According to DFT (r2SCAN), La15Y4In in P4/mmm has an energy above hull of 15 meV/atom, a cohesive energy of 3.96 eV/atom, a states at Fermi level of 1.02 per eV per atom, an unenhanced Sommerfeld coefficient of 48.2 mJ/(mol K²) and a density of 5.86 g/cm³.
According to DFT (r2SCAN), SmRh6Ge4 in P-6m2 has an energy above hull of 0.0 meV/atom, a states at Fermi level of 0.35 per eV per atom, an unenhanced Sommerfeld coefficient of 9.0 mJ/(mol K²) and a density of 10.32 g/cm³.
According to DFT (r2SCAN), YZrZn10 in Pmmm has an energy above hull of 41 meV/atom, a cohesive energy of 2.31 eV/atom, a states at Fermi level of 0.30 per eV per atom, an unenhanced Sommerfeld coefficient of 8.5 mJ/(mol K²) and a density of 7.24 g/cm³.
At the PBEsol+DMFT level, V4AgAuS8 in Cm shows an electronic heat capacity coefficient γ of 37.18 mJ/(mol K²).
According to PET-OMAD-S (machine-learned potential), CuSiAsS in R3m has a lowest optical phonon at the zone centre (negative if imaginary) of 66.01 cm⁻¹, a mean linear thermal expansion coefficient at 300 K of 7.569 10⁻⁶/K, a thermal expansion coefficient across the c axis at 300 K of 4.996 10⁻⁶/K, a thermal expansion coefficient along the c axis at 300 K of 12.72 10⁻⁶/K, a mean Grüneisen parameter at 300 K of 0.957 and a heat capacity at constant pressure at 300 K of 88.76 J/(mol K).
At the DFT (r2SCAN) level, Zr2CuIn in P4/mmm shows an energy above hull of 86 meV/atom, a cohesive energy of 4.68 eV/atom, a states at Fermi level of 0.58 per eV per atom, an unenhanced Sommerfeld coefficient of 5.52 mJ/(mol K²) and a density of 7.69 g/cm³.
At the DFT (r2SCAN) level, Ca2Ni3IrGa4 in P-4m2 shows an energy above hull of 42 meV/atom, a cohesive energy of 4.17 eV/atom, a states at Fermi level of 0.46 per eV per atom, an unenhanced Sommerfeld coefficient of 10.7 mJ/(mol K²), a density of 7.21 g/cm³ and a formation energy with spin-orbit coupling of -0.508 eV/atom.
At the DFT (r2SCAN) level, SrAu2In in P63/mmc shows an energy above hull of 57 meV/atom, a cohesive energy of 3.40 eV/atom, a states at Fermi level of 0.41 per eV per atom, an unenhanced Sommerfeld coefficient of 3.88 mJ/(mol K²), a density of 9.99 g/cm³ and a formation energy with spin-orbit coupling of -0.642 eV/atom.
According to DFT (r2SCAN), Ti2NbGe2 in P4/mbm has an energy above hull of 19 meV/atom, a cohesive energy of 5.39 eV/atom, a states at Fermi level of 0.47 per eV per atom, an unenhanced Sommerfeld coefficient of 5.50 mJ/(mol K²) and a density of 6.87 g/cm³.
According to PBEsol+DMFT, CoRuAg16 in C2/m has an electronic heat capacity coefficient γ of 17.06 mJ/(mol K²).
At the PBEsol+DMFT level, WRu3Si2 in P4/mmm shows an electronic heat capacity coefficient γ of 5.172 mJ/(mol K²).
At the PBEsol+DMFT at 600 K with a fixed double counting, paramagnetic level, iron germanide in C2/m shows a paramagnet's gap by DMFT of 0.0 eV, a mass enhancement by DMFT of 2.77, an electronic heat capacity coefficient γ by DMFT, per formula unit of 33.1 mJ/(mol K²), a largest instantaneous local moment along one axis by DMFT of 2.11 μB and a lasting local moment by DMFT of 1.33 μB. In experiments on FeGe (P213), the Sommerfeld coefficient is 10.6 mJ/(mol K²) (at low temperatures, from the heat capacity, on single crystals). In experiments on FeGe (hexagonal kagome (CoSn type), P6/mmm), the band gap is 0 eV (metallic, no gap).
According to r2SCAN+rVV10, a-As42Sb6Se52 (remark: a learned potential made the glass) has a vibrational entropy at 300 K of 5.06 k_B per atom and a zero-point energy of 25.7 meV/atom.
According to DFT (r2SCAN), Cr4ZnAlC2 in P-6m2 has an energy above hull of 38 meV/atom, a cohesive energy of 4.33 eV/atom, a states at Fermi level of 0.49 per eV per atom, an unenhanced Sommerfeld coefficient of 9.12 mJ/(mol K²) and a density of 5.97 g/cm³.
According to PBEsol+DMFT, Hf2TiN2 in R-3m ([0001]–[1-100] shear strain: +2.25%) has an electronic heat capacity coefficient γ of 3.915 mJ/(mol K²).
According to DFT (r2SCAN), Pd2InO4 in I41/a has an energy above hull of 32 meV/atom, a cohesive energy of 4.15 eV/atom, a states at Fermi level of 0.19 per eV per atom, an unenhanced Sommerfeld coefficient of 3.15 mJ/(mol K²) and a density of 8.19 g/cm³.